Within PET-MAD-S 1.6 (machine-learned potential), tetragonal Cd4Sb2S (#139) is found to have a formation enthalpy of 0.0 eV per atom. hexagonal Ga2Sn (#194) was studied in r2SCAN, where its L* equals 97, its CIE a* equals 0.00, its colour coordinate b* equals 0.00 and its chroma C* equals 0.00. monoclinic VTi2Se4Te2 (#12) was studied in rVV10 (remark: without LO-TO splitting), where its highest phonon wavenumber at q = 0 (without LO–TO splitting) equals 274 cm⁻¹. a (100)-oriented tetragonal HgZnSn2P4 surface (#82) was studied in r2SCAN, where its surface energy γ equals 0.6 J/m². Within r2SCAN, monoclinic GaAlGeO5 (#14) is found to have a mass per unit volume of 5.68 g/cc, an energy relative to competing phases of 67 meV per atom and a cohesive energy Ec of 5.37 eV per atom. The (001) surface of ScPdGa (Pnma) (3.7 Å film) was studied in r²SCAN+SOC, where its surface energy γ equals 1.8 J/m². monoclinic Tl3YPu2Se6 (#12) was studied in HSE06, where its theoretical minimum vertical gap between the valence and conduction bands equals 1.98 eV. trigonal CsSb(PO4)2 (#147) was studied in r2SCAN, where its atomic volume equals 16 A^3/atom. In the lab, it shows a volume of 15.50 Å³/atom (293 K, diffraction). Within r2SCAN, amorphous FeP (atomic ratio Fe:P = 77:23) (remark: a learned potential made the glass) is found to have an isochoric specific heat capacity from harmonic phonons at 500 K of 0.478 J g⁻¹ K⁻¹ and an isochoric specific heat capacity from harmonic phonons at 600 K of 0.484 J g⁻¹ K⁻¹. Within r²SCAN+U, monoclinic HfVSi2O7 (#5) is found to have a max. atomic-sphere spin moment ms of 2.27 μ_B. tetragonal TaMoRh6 (#123) was studied in r2SCAN, where its L* equals 86, its CIE a* equals -2, its colour coordinate b* equals 1 and its chroma C* equals 3. Rb2CuBr7 (I4/mmm) was studied in HSE06, where its mass per unit volume equals 3.686 g/cc, its average nearest-neighbor distance equals 2.714 Å, its unit-cell parameter a equals 7.924 Å, its unit-cell parameter c equals 11.39 Å and its ⟨d⟩ from the Cu site to its 4 NNs equals 2.327 Å. PuRhAsH (P4/nmm) was studied in r2SCAN, where its ρλ figure of merit along the worst transport axis equals 64.2 ×10⁻¹⁶ Ω m². orthorhombic MgSnAsP (#24) was studied in r²SCAN with spin–orbit coupling, where its S_undoped(900 K) equals -430 μV/K. Within r2SCAN, Fe6Zn2C (P4/mmm) is found to have an absorption cross section per unit volume of a small sphere in water from 400 to 700 nm of 17 μm²/μm³ and an absorption cross section per unit volume of a small sphere in water from 700 to 1350 nm of 5.0 μm²/μm³. Within HSE06, monoclinic GaAl3As2PSb (#6) (+1% equibiaxial strain in (001)) is found to have a theoretical minimum vertical band gap of 0.938 eV, a total energy per atom referenced to zero strain of 2.323 meV per atom and a mean in-plane stress σ∥ (positive = tensile) of 1.539 GPa. tetragonal EuBi2O4Br (#123) was studied in r2SCAN, where its Eu phonon band center equals 138 cm⁻¹, its Bi phonon band center equals 111 cm⁻¹, its O phonon band center equals 380 cm⁻¹ and its Br phonon band center equals 83 cm⁻¹. Within r²SCAN+rVV10, monoclinic Ca2LaInSe4 (#10) (at 300 kelvin) (remark: These force constants put the top of the spectrum at 230 cm⁻¹, where frozen waves give 243, so the fit is doubtful) is found to have a κL along a in a single 100 nm grain of 1.6 W/m·K, an intragranular κ_lat along the b axis (grain size 100 nm) of 1.8 W/m·K and a lattice thermal conductivity along the c axis within a single 100 nm grain of 1.4 W/m·K. rhombohedral Cs3Rb2CuSb2 (#166) (shear strain of +1.5% between the [0001] and [11-20] directions) was studied in r2SCAN, where its ε(0) equals 13. Within r2SCAN, ScFe4Si2 (Pnnm) is found to have a NN Fe–Si separation of 2.31 Å and a NN Sc–Si separation of 2.80 Å. Within r2SCAN, cubic Zr4Ni2N (#227) is found to have an upper limit of the phonon spectrum of 522 cm⁻¹, a mean phonon frequency of 206 cm⁻¹, a Debye temperature θD from the average phonon frequency of 395 K, a largest gap in the phonon spectrum of 180 cm⁻¹, a zero-point vibrational energy (ZPVE) of 38.3 meV per atom and a mass-specific isochoric heat capacity at 298 K of 0.318 J g⁻¹ K⁻¹. orthorhombic BaAg2TeSe4 (#23) was studied in r²SCAN+rVV10 (remark: elastically unstable), where its single-crystal elastic constant C44 equals -14.8 GPa, its single-crystal elastic constant C55 equals -2.9 GPa and its single-crystal elastic constant C66 equals 9.0 GPa. The (10-11) surface of SrBi2O6 (P63/mcm) (8.8 Å film) was studied in HSE06, where its theoretical minimum vertical band gap equals 2.510 eV. Within r2SCAN, cubic HfCo4Zn (#216) is found to have a mean Bader atomic volume of hafnium of 13.1 Å3, a mean Bader atomic volume of cobalt of 12.7 Å3 and a mean Bader atomic volume of zinc of 13.0 Å3.